We ran DFT-r2SCAN on Sc4Cu3Al (space group P4/mmm) and found that its Im ε_inter at ħω = 3 eV is 9.6 and its Im ε_inter at ħω = 5 eV is 9.5.

We ran r2SCAN+rVV10 shifted to the HSE06 gap on C4H5N9Zn (space group P21/c) and found that its refractive index at 9° from [001] at a wavelength of 589 nm is 1.65, its b-axis refractive index at 589 nm is 1.69 and its principal refractive index at 589 nm (axis close to the bc-plane normal) is 1.71.

When Sr2Pt (space group Pnnm) is calculated with DFT-r2SCAN, the volume-normalized absorption cross section of a small nanosphere in water (400–700 nm) is 37 μm²/μm³ and the volume-normalized absorption cross section of a small nanosphere in water (700–1350 nm) is 7.0 μm²/μm³.

When ZnGeO3 (space group C2/c) is calculated with DFT-r2SCAN, the stiffness matrix element C11 is 195 GPa, the stiffness matrix element C12 is 70.1 GPa, the stiffness matrix element C13 is 73.0 GPa, the stiffness matrix element C22 is 167 GPa, the stiffness matrix element C23 is 105 GPa and the stiffness matrix element C33 is 247 GPa.

When Ca2Sc4P3O2 (space group I4/mmm) is calculated with DFT-r2SCAN, the mean ε2 over 800–2500 nm (interband only, no Drude term) is 9.8.

When thiourea (CH4N2S) phase VI (space group Pnma) (at 1 GPa) is calculated with rVV10, the conduction-band effective mass is 1.87 m0.

We ran r2SCAN+D4 on the (0001) facet of TaSi2P4 (space group P-3m1) and found that its WF is 4.98 eV.

We ran DFT-r2SCAN on Ba6Au2Al (space group Immm) and found that its total spin moment M_spin with spin–orbit coupling (SOC) is 0.41 μB per formula unit.

When amorphous Ge–As–Sb–Se (26 at.% Ge, 17 at.% As, 13 at.% Sb and 44 at.% Se) is calculated with r2SCAN+rVV10 (remark: a learned potential made the glass; this method failed its lab check; its conductivities tend to be low), the AF thermal conductivity at 600 K is 0.165 W/(m K).

When CuMnO2 (space group C2/m) (at 300 K) is calculated with r2SCAN+U, the intragrain lattice thermal conductivity along a for a grain size of 100 nm is 5.6 W/(m K), the lattice thermal conductivity along the b axis within a single 100 nm grain is 15 W/(m K) and the phonon thermal conductivity in the c direction inside one 100 nm grain is 15 W/(m K).

We ran r2SCAN shifted to the HSE06 gap on AgP4N7 (space group Pmn21) and found that its threshold energy for direct absorption of 1 per micrometer is 5.02 eV, its calculated energy difference ΔE (absorption onset minus band gap) is 0.32 eV, its threshold energy for direct absorption of 10 per micrometer is 5.38 eV, its α_direct at λ = 589 nm is 0.00 per μm and its theoretical maximum power conversion efficiency of a 0.5 μm thick solar cell from direct absorption is 0.0 %.

We ran DFT-r2SCAN on Sc3SnCN (space group P-3m1) and found that its average Bader volume of Sc is 10.3 Å^3, its average Bader volume of Sn is 31.9 Å^3, its average Bader volume of C is 17.2 Å^3 and its average Bader volume of N is 15.2 Å^3.

When CsNaAu (space group I4/mmm) is calculated with DFT-r2SCAN, the Fermi-level density of states g(EF) in the presence of SOC is 0.38 per eV per atom.

We ran strained cells' levels (r2SCAN, without spin-orbit coupling) on BaAg4Se3 (space group Cmcm) and found that its valence-band deformation potential is 2.7 eV.

We ran vdW-DF3-opt2 on ScNi (space group Pm-3m) and found that its V/N is 15.4 Å³/atom. Experimentally, ScNi (Pm-3m) has a volume of 15.94 Å³/atom (diffraction).

We ran DFT-r2SCAN on Ba2Zn5Si (space group Cmcm) and found that its volume-normalized absorption cross section of a small nanosphere in water (400–700 nm) is 20 μm²/μm³ and its volume-normalized absorption cross section of a small nanosphere in water (700–1350 nm) is 4.9 μm²/μm³.

When NbVO4 (space group P21/c) is calculated with r2SCAN+U, the calculated direct gap Eg^dir is 1.28 eV.

When the TaN (10-10) (P-62m)/rhombohedral InF3 (0001) interface is calculated with r2SCAN+rVV10 with HSE06 band edges (remark: this method failed a lab check: a barrier's change between two metals on one substrate), the electron Schottky barrier is 0.275 eV and the hole Schottky barrier is 6.16 eV.

We ran DFT-PBEsol on the (001) facet of rutile PbO2 (6.8 Å slab) and found that its surface electron affinity χ is 6.74 eV.

We ran DFT-r2SCAN on ordered NiGa0.75Al0.25 (space group P4/mmm) and found that its stiffness matrix element C11 is 208 GPa, its stiffness matrix element C12 is 163 GPa, its stiffness matrix element C13 is 163 GPa, its stiffness matrix element C33 is 209 GPa, its stiffness matrix element C44 is 107 GPa and its stiffness matrix element C66 is 109 GPa.

We ran r2SCAN+rVV10 with HSE06 band edges on the cubic RuAl (111)/β-BaB2O4 (11-20) interface (remark: this method failed a lab check: a barrier's change between two metals on one substrate) and found that its electron Schottky barrier is 2.22 eV and its hole Schottky barrier is 4.51 eV.

When Th2TlH4 (space group I4/mcm) is calculated with DFT-r2SCAN, the average Bader volume of Th is 21.6 Å^3, the average Bader volume of Tl is 29.3 Å^3 and the average Bader volume of H is 6.8 Å^3.

We ran DFT-r2SCAN on CaScIn2 (space group Fm-3m) and found that its average Ca Bader charge is 1.28 e, its average Sc Bader charge is 1.36 e and its average In Bader charge is -1.32 e.

When Ca2MgPd3Ge4 (space group P-4m2) is calculated with DFT-r2SCAN, the density of states at the Fermi energy is 0.46 per eV per atom.

When Ca2Cu7Al3 (space group P2/m) is calculated with DFT-r2SCAN, the bulk modulus is 96 GPa.

We ran r2SCAN+rVV10 on BaPdThSe3 (space group Cmcm) and found that its principal component of the electric field gradient at the barium site is 2.25 ×10²¹ V/m², its barium electric field gradient (EFG) asymmetry parameter is 0.56, its Ba quadrupolar coupling constant CQ (absolute value) is 12.8 MHz, its Ba NQR frequency ν_NQR (highest line) is 6.74 MHz, its principal component of the electric field gradient at the thorium site is 12.7 ×10²¹ V/m² and its thorium electric field gradient (EFG) asymmetry parameter is 0.38.

When the Si_La defect in hexagonal La2O3 is calculated with DFT-HSE06 (remark: shallow levels aren't counted), the highest thermodynamically stable charge state is 1 e and the most negative thermodynamically stable charge state is -1 e.

When AlB2-type NbB2 (space group P6/mmm) is calculated with DFT-r2SCAN, the principal component of the electric field gradient at the niobium site is 4.68 ×10²¹ V/m², the niobium electric field gradient (EFG) asymmetry parameter is 0.00, the Nb quadrupolar coupling constant CQ (absolute value) is 36.2 MHz, the Nb NQR frequency ν_NQR (highest line) is 6.03 MHz, the principal component of the electric field gradient at the boron site is 0.08 ×10²¹ V/m² and the boron electric field gradient (EFG) asymmetry parameter is 0.00. In the lab, it shows a quadrupole coupling of 33.6 MHz (for Nb, for ⁹³Nb, by nuclear magnetic resonance, on a powder).

We ran DFT-r2SCAN on the (10-1) facet of YSb3S6 (space group P21/m) and found that its specific surface energy is 0.13 J/m2.

When WOF3 (space group P212121) is calculated with r2SCAN+U and HSE06, the centre of the most intense infrared absorption band is 745 1/cm, the IR intensity of the most intense mode is 633 km/mol, the total infrared intensity is 2876 km/mol and the highest polar LO phonon frequency is 927 1/cm.

When O on F's site next to a vacancy of Ca in CaF2 (space group Fm-3m) is calculated with PBE0 (remark: the host may rearrange around O_F–v_Ca(-1); O_F–v_Ca can rearrange into a lower defect), the transition level ε(−/2−) measured from the VBM is 4.12 eV.

We ran r2SCAN+rVV10 on Pb2CdGeTe4 (space group R-3m) and found that its volumetric mass density is 7.57 g/cm^3, its formation energy ΔEcp relative to the most competing phases is 54 meV atom⁻¹ and its cohesive energy (E_coh) is 3.04 eV per atom.